Formula	Space group	System	Method	Remark	Computed band gap [eV]	lab value
RuInSr3O6	R-3c, no. 167	-	hybrid DFT (HSE06)	-	1.8	-
TeO2	Fdd2	(010) surface, 13.2 Å film	hybrid DFT (HSE06)	-	4.5	bulk TeO2 (P41212): band gap 3.58 eV (powder, 295 K, diffuse reflectance)
Cu2MnSiTe4	I-42m	-	r²SCAN+rVV10	-	0.8	-
W3Se2S4	P-6m2, no. 187	-	hybrid DFT (HSE06)	-	1.4	-
CuPtBa2	R3m, no. 160	-	DFT (r2SCAN)	-	0.0	-
SnCu2S3	Imm2, no. 44	-2% biaxial strain in the (001) plane	HISS	doubtful	1.2	-
TaAl3LaSr3O12	Amm2, no. 38	-	DFT (r2SCAN)	-	0.0	-
HgLiRbTe2	I-4m2, no. 119	-	r²SCAN+rVV10	-	1.0	-